DFT results

1. Heusler LuCu<sub>2</sub>In, in the ZrCu<sub>2</sub>In lattice: DFT-LDA density of states within about 0.2 eV of the Fermi level 0.302 states/eV per atom, mean Fermi velocity 7.296 10⁵ m/s
2. TiAl (P-3m1): PBE+SOC density of states within about 0.2 eV of the Fermi level 0.752 states/eV per atom, mean Fermi velocity 3.713 10⁵ m/s
3. Ti (P6/mmm): DFT (r2SCAN) density of states within about 0.2 eV of the Fermi level 0.801 states/eV per atom, mean Fermi velocity 2.260 10⁵ m/s, Drude plasma energy (mean over directions) 2.778 eV, Drude plasma energy (in the basal plane) 2.724 eV, Drude plasma energy (along c) 2.883 eV, resistivity times mean free path, ρλ (mean over directions) 18.88 10⁻¹⁶ Ω m²; vs experiment: Ti (P63/mmc): plasma energy 2.52 eV (Drude fit by eye to infrared optical constants)
4. ordered Zr<sub>0.5</sub>Ti<sub>0.5</sub>Si (Pmn2<sub>1</sub>): DFT (PBE) density of states within about 0.2 eV of the Fermi level 0.290 states/eV per atom
5. Cu (Fm-3m), at 12 GPa: DFT (PBEsol) density of states within about 0.2 eV of the Fermi level 0.287 states/eV per atom, mean Fermi velocity 11.06 10⁵ m/s, Drude plasma energy (mean over directions) 9.348 eV, resistivity times mean free path, ρλ (mean over directions) 6.258 10⁻¹⁶ Ω m²; vs experiment: Cu (Fm-3m) at ambient pressure: plasma energy 8.8 eV (Drude fit to optical data)
6. RuO2 (P42/mnm), +0.5% uniaxial strain along [001]: DFT-LDA density of states within about 0.2 eV of the Fermi level 0.555 states/eV per atom, energy relative to the unstrained cell 0.305 meV/atom, uniaxial stress, positive in tension 2.233 GPa
7. CsCl-type ScRu: DFT (r2SCAN) density of states within about 0.2 eV of the Fermi level 0.810 states/eV per atom
8. hcp Re: DFT (r2SCAN) density of states within about 0.2 eV of the Fermi level 0.742 states/eV per atom, mean Fermi velocity 5.279 10⁵ m/s
9. CsCl-type PdMg (Pm-3m): DFT (PBE) density of states within about 0.2 eV of the Fermi level 0.457 states/eV per atom, mean Fermi velocity 7.907 10⁵ m/s
10. ordered Ni<sub>2</sub>Ge<sub>0.5</sub>Si<sub>0.5</sub> (Pmn2<sub>1</sub>), (100) face, slab thickness = 7.5 Å: DFT-LDA density of states within about 0.2 eV of the Fermi level 0.665 states/eV per atom
11. LiSc2Ga2 (P4/mbm), (100) surface, 10.3 Å film: rev-vdW-DF2 density of states within about 0.2 eV of the Fermi level 0.997 states/eV per atom
12. NbNBr, sheet, two layers, turned 180°, Br over N: PBE+D3(BJ) density of states within about 0.2 eV of the Fermi level 1.222 states/eV per atom, binding energy of the two layers 0.408 J/m²
13. CsCl-type TaMo: DFT (PBEsol) density of states within about 0.2 eV of the Fermi level 0.580 states/eV per atom, mean Fermi velocity 8.100 10⁵ m/s, Drude plasma energy (mean over directions) 8.197 eV, resistivity times mean free path, ρλ (mean over directions) 6.639 10⁻¹⁶ Ω m²
14. TiMoC (I4<sub>1</sub>md): DFT (PBEsol) density of states within about 0.2 eV of the Fermi level 0.679 states/eV per atom, shear modulus (Hill average) 83.38 GPa, Young's modulus (Hill average) 220.9 GPa, elastic constant C11 459.9 GPa, elastic constant C12 141.8 GPa, elastic constant C13 112.3 GPa
15. rock-salt ZrN (Fm-3m), +3.6% biaxial strain in the (001) plane, other dimensions held: DFT (r2SCAN) density of states within about 0.2 eV of the Fermi level 0.347 states/eV per atom, mean Fermi velocity 9.763 10⁵ m/s, Drude plasma energy (mean over directions) 8.397 eV, Drude plasma energy (in the basal plane) 8.269 eV, Drude plasma energy (along c) 8.648 eV, resistivity times mean free path, ρλ (mean over directions) 7.100 10⁻¹⁶ Ω m²; vs experiment: ZrN (Fm-3m): plasma energy 8.08 eV (film, Drude-Lorentz fit to a published dielectric function), plasma energy 7.66 eV (film, 295 K, Drude-Lorentz fit to published optical spectra)
16. fcc K: DFT-LDA density of states within about 0.2 eV of the Fermi level 0.731 states/eV per atom, mean Fermi velocity 8.073 10⁵ m/s, energy relative to the bcc structure 2.24 meV/atom
17. AgCo<sub>2</sub>Sn (F-43m): SCAN density of states within about 0.2 eV of the Fermi level 1.033 states/eV per atom, mean Fermi velocity 2.884 10⁵ m/s, spin polarisation near the Fermi level -74.73 %, largest spin moment on one atom 1.852 μB
18. AgCuAl<sub>3</sub> (P3m1): DFT (r2SCAN) density of states within about 0.2 eV of the Fermi level 0.241 states/eV per atom, shear modulus (Hill average) 39.75 GPa, Young's modulus (Hill average) 105.8 GPa, elastic constant C11 174.5 GPa, elastic constant C12 84.96 GPa, elastic constant C13 53.37 GPa
19. ordered Ti<sub>0.5</sub>Zr<sub>0.5</sub>C (I4<sub>1</sub>/amd): DFT-LDA density of states within about 0.2 eV of the Fermi level 0.153 states/eV per atom
20. HfTaNb<sub>2</sub>N<sub>4</sub> (P4mm): DFT (PBE) density of states within about 0.2 eV of the Fermi level 0.405 states/eV per atom
21. Zr<sub>2</sub>RuC (P6<sub>3</sub>/mmc): DFT-LDA density of states within about 0.2 eV of the Fermi level 0.679 states/eV per atom
22. SrZn<sub>5</sub> (P6/mmm): DFT (PBEsol) density of states within about 0.2 eV of the Fermi level 0.396 states/eV per atom, shear modulus (Hill average) 36.73 GPa, Young's modulus (Hill average) 92.84 GPa, elastic constant C11 97.03 GPa, elastic constant C12 46.02 GPa, elastic constant C13 41.67 GPa
23. L12 Pt<sub>3</sub>Sn (Pm-3m), P = 6 GPa: optB88-vdW density of states within about 0.2 eV of the Fermi level 0.320 states/eV per atom, mean Fermi velocity 3.005 10⁵ m/s
24. MoPt2-type WPt<sub>2</sub>: optB88-vdW density of states within about 0.2 eV of the Fermi level 0.550 states/eV per atom, mean Fermi velocity 5.717 10⁵ m/s